Be2Cl6Mg (#15) by r2SCAN, of the electrons alone, at long wavelengths => birefringence magnitude 0.009, refraction index 1.707
β-Ga2O3 (C2/m) by r2SCAN, of the electrons alone => birefringence magnitude 0.032, refraction index 1.940 [expt.: refractive index 1.93]
lithium rhodanide (#160) by HSE06, of the electrons alone, at long wavelengths => birefringence magnitude 0.455, refraction index 1.731
Be2F6NaRb (#1) by r2SCAN, of the electrons alone, at long wavelengths => birefringence magnitude 0.015, refraction index 1.350
SrB2O4 (R-3) by r2SCAN, of the electrons alone, at long wavelengths => birefringence magnitude 0.112, refraction index 1.574 [expt.: SrB2O4 (Pbcn): refractive index 1.66 (powder, at 589 nm, greatest principal value, grain immersion)]
LiTlBeCl6 (P1) by r2SCAN, of the electrons alone, at long wavelengths => birefringence magnitude 0.072, refraction index 1.901
anti-Ruddlesden-Popper OP2Sr4 (#139) by r2SCAN, of the electrons alone, at long wavelengths => birefringence magnitude 0.087, refraction index 2.516
K2TeS2 (Cmc21) by r2SCAN, of the electrons alone, at long wavelengths => birefringence magnitude 0.826, refraction index 2.393
α-hafnium nitride bromide by r2SCAN, of the electrons alone => birefringence magnitude 0.476, refraction index 2.217
TaOCl2 (C2/m) by r2SCAN, of the electrons alone => birefringence magnitude 0.538, refraction index 2.152
CdGe2S4 (I-4) by r2SCAN, of the electrons alone, at long wavelengths => birefringence magnitude 0.397, refraction index 2.809
ClFLu2Se2 (#63) by r2SCAN, of the electrons alone => birefringence magnitude 0.525, refraction index 2.162